Experimental results

composition & method & cell volume \\
\hline
Hg2BrN (P63/mmc, Z = 4, diffraction) & experiment & 428.6 Å³, or 26.78 Å³ per atom \\
C8H8ClCuN2 (P-1, Z = 2, 295 K, diffraction) & experiment & 454.3 Å³, or 11.36 Å³ per atom \\
Be (bcc, Im-3m, 2 atoms per cell, high-temperature allotrope) & experiment & 16.58 Å³, or 8.29 Å³ per atom \\
CsF (NaCl structure, Fm-3m, Z = 4, 298 K) & experiment & 217.5 Å³, or 27.19 Å³ per atom \\
Os (hcp (A3), P63/mmc, 2 atoms per cell) & experiment & 27.64 Å³, or 13.82 Å³ per atom \\
InTe (TlSe type (B37), I4/mcm, 16 atoms per cell) & experiment & 504.8 Å³, or 31.55 Å³ per atom \\
Fe3C (Pnma, Z = 4, 320 K, diffraction) & experiment & 155.2 Å³, or 9.70 Å³ per atom \\
MnV2O6 (C2/m, 18 atoms per cell, diffraction) & experiment & 205 Å³, or 11.39 Å³ per atom \\